Calculated properties

Crystal & Space group & System & Theory & Remark & Result & experiment \\
\hline
TiSi$_2$ (021) [Cmcm] grown on MoO$_3$ (100) & - & - & r²SCAN+rVV10 & this method failed a lab check: work of separation & work of separation W$_{sep}$ 1.75 J/m2 & - \\
Al$_4$SiC$_4$ & #186 & - & HSE06 hybrid DFT & - & calculated electronic band gap 1.9 eV & band gap 2.5 eV (hexagonal wurtzite-type Al4SiC4, phase modulated spectroscopic ellipsometry) \\
LuFeSi & #129 & - & DFT (PBEsol) & - & K$_0$ 117 GPa & - \\
ω-titanium & - & - & r2SCAN meta-GGA & - & calculated electronic band gap 0.0 eV & Ti (P63/mmc): band gap 0 eV (a metal, no gap) \\
Ga5Al3Se5S3 & P3m1 & at 6 GPa & r²SCAN+D3(BJ) & - & calculated lowest direct bandgap 2.063 eV & - \\
Pt2Mo-type MoNi2 & Immm & - & r2SCAN meta-GGA & - & C$_{abs}$/V of a small sphere in water (400–700 nm) 7.8 μm²/μm³; C$_{abs}$/V of a small sphere in water (700–1350 nm) 3.2 μm²/μm³ & - \\
Ca2(O2)Cl3 & C2/m & - & r2SCAN meta-GGA & - & splitting between the top valence band and the next same-spin band 0.38 eV & - \\
PdCo$_3$SiGe$_3$ & #8 & (010) face, 7.1 Å thick layer & HSE06 hybrid DFT & - & calculated electronic band gap 0.0 eV & - \\
Sr$_2$Au$_{10}$AlGa & #115 & - & DFT-LDA & - & electronic density of states near the Fermi level (within about 0.4 eV) 0.336 states/eV per atom & - \\
Sb$_3$O$_4$Cl & #13 & - & r2SCAN meta-GGA & - & electron effective mass m$_e$* at 17° from c 0.81 m₀; electron effective mass m* along a direction tilted 17° from the reciprocal axis a* 1.1 m₀; electron effective mass along [010] 1.2 m₀ & - \\
WO(PO$_4$) & #15 & - & r²SCAN+U & - & K$_0$ 81 GPa & - \\
Cu2MgSiTe4 & I-42m & - & r²SCAN + spin-orbit coupling & The undoped crystal's own electrons and holes change the coefficient by 10 μV/K or more up to 10¹⁸ per cm³ at 900 K, and the second set's often at heavier doping and lower temperature too. Those values hang on the gap, and on giving electrons and holes the same relaxation time. r2SCAN usually makes a gap too narrow. HSE06 gives these bands a gap of 1.37 eV & a-axis Seebeck coefficient α$_a$ (undoped, T = 600 K) -126 μV/K; a-axis Seebeck coefficient α$_a$ (undoped, T = 900 K) -47 μV/K; intrinsic c-axis thermopower at 600 K 196 μV/K; intrinsic c-axis thermopower at 900 K 223 μV/K & - \\
Cu$_2$InAlS$_4$ & #82 & point defect V$_{Al}$ & HSE06 hybrid DFT & - & (0/-1) charge transition level above the VBM 0.52 eV; (0/-1) charge transition level below the CBM 1.54 eV; (-1/-2) charge transition level above the VBM 1.02 eV; (-1/-2) charge transition level below the CBM 1.05 eV; (-2/-3) charge transition level above the VBM 1.45 eV; (-2/-3) charge transition level below the CBM 0.62 eV & - \\
Ni (100) grown on NbP (001) & - & - & r²SCAN+rVV10 & - & work of separation W$_{sep}$ 4.97 J/m2 & - \\
Y$_2$Co$_{14}$Ga$_3$ & #160 & - & r2SCAN meta-GGA & - & shortest Co–Co bond length 2.31 Å; nearest-neighbour Co–Ga distance 2.47 Å; nearest-neighbour Y–Co distance 2.93 Å & - \\
CoF$_2$·2H$_2$O & #2 & - & r²SCAN+U+rVV10 & - & antiferromagnetic-to-paramagnetic transition temperature 12 K; mean-field critical temperature 19 K; T$_{CW}$ 7.5 K; energy span of the magnon dispersion 5.6 meV; maximum spin-wave velocity 0.84 km s⁻¹; lowest magnon velocity 0.39 km s⁻¹ & - \\
Rh$_2$Te & #157 & - & r2SCAN meta-GGA & - & electronic density of states near the Fermi level (within about 0.4 eV) 0.603 states/eV per atom & - \\
TiGeO$_4$ & #4 & 2:2 superlattice & DD-RSH-CAM & - & calculated electronic band gap 8.3 eV & - \\
La6Pd5Ag & Immm & - & r2SCAN meta-GGA & - & resistivity × MFP, worst axis 14.3 ×10⁻¹⁶ Ω m² & - \\
La8PtAg2 & C2/m & - & r2SCAN meta-GGA & - & V$_{zz}$(Ag) 9.43 ×10²¹ V/m²; EFG asymmetry parameter η at the Ag site 0.43 & - \\
Sr$_2$GeTe$_4$ & #40 & - & r2SCAN meta-GGA & - & r2SCAN band gap without spin-orbit coupling 0.80 eV & - \\
MgInAlS4 & Pnma & - & r²SCAN+rVV10 & - & magnetization M 0.0 μ_B/atom & - \\
Sr$_{20}$Ta$_8$O$_{39}$ & #1 & - & r2SCAN meta-GGA & - & density of states at the Fermi energy including spin-orbit interaction 0.06 per eV per atom & - \\
BaO$_3$ & #41 & - & HSE06 hybrid DFT & - & calculated smallest direct gap 4.49 eV; calculated SOC-corrected band gap 4.49 eV & - \\